| compound | space group | system | functional | result | observed |
|---|---|---|---|---|---|
| double perovskite TaScBa₂O₆ | - | temperature: 300 | r2SCAN meta-GGA | lattice thermal conductivity along the most conductive direction at room temperature (BTE, r2SCAN) 7.82 W/mK; κL (avg., isotopically pure, 300 K, r2SCAN-BTE) 7.85 W/mK; four-phonon scattering rate of heat-carrying phonons normalized to their total rate at room temperature (Boltzmann equation, r2SCAN functional) 8 %; phonon mean free path at 50% cumulative lattice thermal conductivity at room temperature (BTE, r2SCAN) 23.3 nm; lattice thermal conductivity along the a axis at room temperature from the Boltzmann transport equation with r2SCAN 7.82 W/mK; lattice contribution to the thermal conductivity along b at room temperature (Boltzmann transport, r2SCAN meta-GGA) 7.82 W/mK | - |
| ScLiS₂ | I4₁/amd | - | HSE06 hybrid DFT | theoretical band gap Eg 2.3 eV | - |
| MoV₂B₆ | R-3m | - | PET-OMAD-S (machine-learned potential) | formation energy per atom -0.6 eV/atom | - |
| IrBr₂F₂ | Cmmm | - | optB86b-vdW | volume 18 Å³ per atom | - |
| RhCa₂Sr | Cmcm | - | r2SCAN, from the optical spectrum | plasma frequency of the conduction electrons 2.98 eV | - |
| BaLu2ZnO5 | I4/mcm | - | r2SCAN meta-GGA | theoretical minimum direct energy gap 4.01 eV | - |
| cubic perovskite CsCaBr3 | Pm-3m | - | HSE06@PBE | theoretical band gap Eg 5.7 eV | - |
| ZnNb₆Zr | Pmmm | - | r2SCAN meta-GGA | volume 18 Å³ per atom | - |
| V₂ThO₆ | C2/m | double counting: following, kelvin: 600 | PBEsol+DMFT at 600 K | share of the density of states projected onto magnetic ions at the poorer edge of that gap 0.0 % | - |
| lithium-doped CuGaO₂ with a dopant concentration of 10^15 cm⁻³, grown at 970 °C with anion and copper shares of 0.54 and 1 respectively | - | - | HSE06 defect energies in mass-action equilibrium | decimal logarithm of the compensation charge density in cm⁻³ 13.25 | - |
| YSe₂ (yttrium diselenide) | P4/nmm | - | r2SCAN+rVV10 | density ρ 6.03 g/cm^3; signed distance to the hull of all other phases (positive above) 29 meV per atom; cohesion energy 5.08 eV/atom; N(EF) 0.13 per eV per atom | - |
| Mn₄KAsSe₃ | Amm2 | - | r2SCAN meta-GGA | theoretical minimum direct energy gap 1.38 eV | - |
| NiYSb | F-43m | at 4.5 GPa | GGA-PBEsol | lowest ω_opt(Γ) (< 0 if imaginary) 187.6 cm-1; average ε∞ 17.86; lattice thermal conductivity at room temperature, averaged over x, y and z 12.08 W/mK; isotopically pure lattice thermal conductivity κ_pure at room temperature, averaged over x, y and z 12.46 W/mK; orientationally averaged refractive index in the long-wavelength limit 4.226; optical anisotropy Δn (ne − no) 0.000 | NiYSb (F-43m) at ambient pressure: thermal conductivity = 2.3 W/(m K) (300 K, lattice part) |
| InZr | P4/nmm | on the lattice of ZrAg | rVV10 | theoretical band gap Eg 0.0 eV | - |
| Ir (iridium) | - | at 7.5 GPa | PET-OMAD-S (machine-learned potential) | volume 14 Å³ per atom | Ir (Fm-3m) at ambient pressure: volume = 14.15 Å³/atom (diffraction) |
| LaCu2 | P6/mmm | - | GGA-PBEsol | bulk elastic modulus 75 GPa | - |
| GaSb, doped with 10^19.5 cm⁻³ Zn, grown at 700 °C with anion share 1 and 10^−1 bar of hydrogen, annealed at 400 °C | - | - | VASP (PBEsol) | log₁₀(p/cm⁻³) 19.55; decimal logarithm of the compensation charge density in cm⁻³ 15.1; decimal logarithm of the solubility in atoms per cubic centimetre 20.81; supersaturation in energy terms -0.792 eV | - |
| L21 AlRu₂Nb | - | at 12 GPa | PET-OMAD-S (machine-learned potential) | volume 14 Å³ per atom | AlRu2Nb (Fm-3m) at ambient pressure: volume = 14.43 Å³/atom (diffraction) |
| ordered AuI₀.₇₅Cl₀.₂₅ | Cmm2 | - | rev-vdW-DF2 | density ρ 8.21 g/cm^3; signed distance to the hull of all other phases (positive above) 18 meV per atom | - |
| AlIrRhTi | P4mm | - | GGA-PBE | mean density of states in a window of roughly ±0.2 eV centred on EF 0.801 states/eV per atom; average vF 3.013 10⁵ m/s | - |
| ReZrSi | P-62m | - | r2SCAN meta-GGA | resistivity ρ at 300 K 46 uOhm cm | - |
| Ta3Co3Sb4 | I-43d | - | r2SCAN meta-GGA | density ρ 11.67 g/cm^3; signed distance to the hull of all other phases (positive above) 274 meV per atom; cohesion energy 4.84 eV/atom | - |
| Hg₂Pd | P4/mmm | - | DFT-LDA | mean density of states in a window of roughly ±0.2 eV centred on EF 0.402 states/eV per atom; average vF 7.842 10⁵ m/s; isotropic shear modulus μ (Hill approximation) 29.20 GPa; Hill Young's modulus EH 79.95 GPa; stiffness matrix element C11 161.2 GPa; stiffness matrix element C12 34.77 GPa | - |
| cubic perovskite cesium cadmium fluoride | Pm-3m | - | GGA-PBE | volume 19 Å³ per atom | - |
| Al₂IrMn | I4/mmm | - | r2SCAN meta-GGA | magnetization M 0.0 μB per atom | - |
| Sm₂O₂S (samarium oxysulfide) | P-3m1 | - | r2SCAN meta-GGA | volume 18 Å³ per atom | volume = 17.64 Å³/atom (diffraction) |
| CoBa₃H₅ | I4/mcm | - | r2SCAN meta-GGA | maximum atomic magnetic moment μ_max 0.83 μ_B; spontaneous magnetization 0.00 T; ferromagnetic stabilization energy relative to the lowest competing magnetic order -25.8 meV per magnetic atom | - |
| K₂ZrF₆ (potassium hexafluorozirconate) | C2/c | - | r2SCAN meta-GGA | density ρ 3.64 g/cm^3; signed distance to the hull of all other phases (positive above) -12 meV per atom; cohesion energy 5.10 eV/atom | density = 3.48 g/cm³ (monoclinic, 293 K) |
| In₉Mo₂S₄ | P-3m1 | - | r2SCAN+rVV10 | magnetization M 0.0 μB per atom | - |
| AgAu2Br3 | Cmme | - | r2SCAN, averaged at 300 K | avg. mh* 0.54 m_e | - |
| Pd₃Ir | Pm-3m | - | PET-OMAD-S (machine-learned potential) | volume 14 Å³ per atom | - |
| Ag₃RbTeSe | C2/m | - | r2SCAN+rVV10 | electron effective mass m* 0.17 m_e | - |